First-principles data

triclinic MnTaO$_3$F (space group P$\bar{1}$) was studied in r2SCAN+U, where its C11 equals 242 GPa, its C12 equals 67.0 GPa, its C13 equals 99.7 GPa, its C22 equals 177 GPa, its C23 equals 67.2 GPa and its C33 equals 265 GPa.

Y4InGaN2 (space group P-6m2) was studied in r2SCAN+SOC, where its electronic density of states near the Fermi level (within about 0.2 eV) equals 0.505 states/eV per atom.

Within r2SCAN meta-GGA, tetragonal La$_2$Rh$_4$BiAs$_3$ (space group P$\bar{4}$m2) is found to have a heat of formation of -0.89 eV per atom.

Within r2SCAN meta-GGA, tetragonal ScMgAl$_2$ (space group P4/mmm) is found to have a plasma frequency ω$_p$ of 5.06 eV, a root mean square (RMS) electron velocity on the Fermi surface of 7.82 ×10⁵ m/s, a ρλ of 15.9 ×10⁻¹⁶ Ω m², a ħω_p,min of 5.01 eV, a maximum plasma frequency of 5.16 eV and a resistivity–mean free path product along the best axis of 14.8 ×10⁻¹⁶ Ω m².

tetragonal Hf$_2$FePdP$_2$ (space group P$\bar{4}$m2) was studied in DFT (PBEsol), where its volume per atom equals 16.1 Å³/atom.

HgWO3F2 (space group P21/m) was studied in r2SCAN meta-GGA, where its energy above the ground-state hull equals 0.0 meV per atom, its cohesive energy per atom equals 4.72 eV per atom, its ρ equals 7.30 g/cm3 and its heat of formation with spin-orbit effects included equals -2.034 eV per atom.

Experimentally, Cu2As (P4/nmm) has a volume of 14.21 Å³/atom (diffraction). cubic Cu$_2$As (space group Fm$\bar{3}$m) was studied in GAM, where its volume per atom equals 16.3 Å³/atom.

Within DFT (PBEsol), Sn substituting for In in hexagonal Hf$_6$PdIn$_2$ (space group P$\bar{6}$2m) (1 in 6) is found to have a ΔE$_{sub}$ of -0.82 eV.

a-AlSiHfTiO$_x$ (Al:Si:Hf:Ti = 36:30:27:7) was studied in r2SCAN meta-GGA (remark: a learned potential made the glass), where its zero-frequency dielectric constant equals 8.710.

Within r2SCAN meta-GGA, RuNb4S8 (space group P63/mmc) is found to have a main component V$_{zz}$ of the EFG tensor at Ru of 7.29 ×10²¹ V/m², an asymmetry parameter η of the Ru EFG tensor of 0.00, a Ru NQCC (absolute value) of 81.1 MHz and a highest nuclear quadrupole resonance frequency of ruthenium of 24.3 MHz.

Within r2SCAN meta-GGA, tetragonal Y$_2$Ni$_4$InSi$_3$ (space group P$\bar{4}$m2) is found to have a mean net atomic charge of Y from Bader analysis of 1.75 e, a mean net atomic charge of Ni from Bader analysis of -0.74 e, a mean net atomic charge of In from Bader analysis of 0.13 e and a mean net atomic charge of Si from Bader analysis of -0.23 e.

tetragonal Nb$_4$Fe$_4$Si$_7$ (space group I4/mmm) was studied in r2SCAN meta-GGA, where its worst-axis ρ$_{0λ}$ equals 26.8 ×10⁻¹⁶ Ω m².

Ir2AuGa2 (space group P4/mbm) was studied in r2SCAN meta-GGA, where its ε″ (interband, 3 eV) equals 8.9 and its ε″ (interband, 5 eV) equals 9.8.

monoclinic AgRhF$_6$ (space group P2$_1$/c) was studied in PBEsol+U, where its optical dielectric constant equals 6.15, its ε$_{ionic}$ equals 2.83, its index of refraction equals 2.48, its n$_{max}$ − n$_{min}$ equals 0.970, its sub-bandgap reflectance equals 0.181 and its α$_{el}$ equals 16.9 Å³ per formula unit.

Within r2SCAN + SOC, Sr2Mg2P3 (space group C2/m) (remark: The undoped crystal's own electrons and holes change the coefficient by 10 μV/K or more up to 10¹⁹ per cm³ at 900 K, and the second set's often at heavier doping and lower temperature too. Those values hang on the gap, and on giving electrons and holes the same relaxation time. r2SCAN usually makes a gap too narrow. HSE06 gives these bands a gap of 1.10 eV) is found to have a Seebeck coefficient along the most conductive principal axis at 600 K without doping of 61 μV K⁻¹, a Seebeck coefficient along the most conductive principal axis at 900 K without doping of 53 μV K⁻¹, a thermopower S at 600 K (undoped, direction of second-highest electrical conductivity) of -349 μV K⁻¹, a thermopower S at 900 K (undoped, direction of second-highest electrical conductivity) of -265 μV K⁻¹, a S (undoped, third-best conducting axis, 600 K) of -83 μV K⁻¹ and a S (undoped, third-best conducting axis, 900 K) of -156 μV K⁻¹.

Within HSE06 hybrid DFT, Al migration by the vacancy mechanism in HfO2 (monoclinic, on Hf's site, paired with a vacancy of Hf, charge -5) (remark: The guest and the vacancy have formal charges of one sign, so they may repel, and be kept together only by the definition; this method missed its lab check) is found to have a migration barrier along [0 0 1] of 2.15 eV.

tetragonal ZrGeO$_4$ (space group I4$_1$/a) was studied in DFT (PBEsol), where its single-crystal elastic constant C33 equals 320 GPa, its single-crystal elastic constant C44 equals 73.3 GPa and its single-crystal elastic constant C66 equals 91.6 GPa.

Within the study of a defect (r2SCAN, along one configuration coordinate), Sn substituting for Te in paratellurite (TeO$_2$) is found to have a defect emission linewidth (FWHM) at T = 300 K of 0.61 eV and a Huang-Rhys factor of the defect of 20.1.

Within a learned potential (on structures that it relaxed and DFT didn't), ScTiSb (space group P4/nmm) (ion: Ti, by: vacancy, directions: 1) is found to have a diffusion barrier of titanium vacancies along the easiest route, computed with a machine-learning force field (MLFF) of 1.05 eV.

triclinic Li$_2$SnP$_2$O$_7$ (space group P$\bar{1}$) was studied in r2SCAN meta-GGA, where its energy above the ground-state hull equals 29 meV per atom, its cohesive energy per atom equals 5.05 eV per atom, its ρ equals 3.38 g/cm3 and its heat of formation with spin-orbit effects included equals -2.289 eV per atom.

Ca3Si5 (space group P-62m) was studied in r2SCAN meta-GGA, where its phonon-limited in-plane resistivity ρ$_{ab}$ at 300 K equals 84.97 μΩ cm, its phonon-induced electrical resistivity in the c direction at 300 K equals 55.08 μΩ cm, its electron-phonon interaction constant lambda equals 0.479 and its electronic MFP λ$_e$ (T = 300 K) equals 4.949 nm.

monoclinic Ga$_2$TiO$_4$ (space group P2/m) was studied in r2SCAN meta-GGA, where its net spin moment equals 0.00 Bohr magnetons per atom.

Within r2SCAN meta-GGA, a-SiAlMgO$_x$ (Si:Al:Mg = 62:28:10) (remark: a learned potential made the glass) is found to have a zero-frequency dielectric constant of 5.707.

Within r2SCAN+rVV10, P4/mbm Nb$_3$B$_2$ (100) grown on R$\bar{3}$m LaCuO$_2$ (01$\bar{1}$2) (remark: this method failed a lab check: work of separation) is found to have an ideal work of separation of 2.22 J m-2.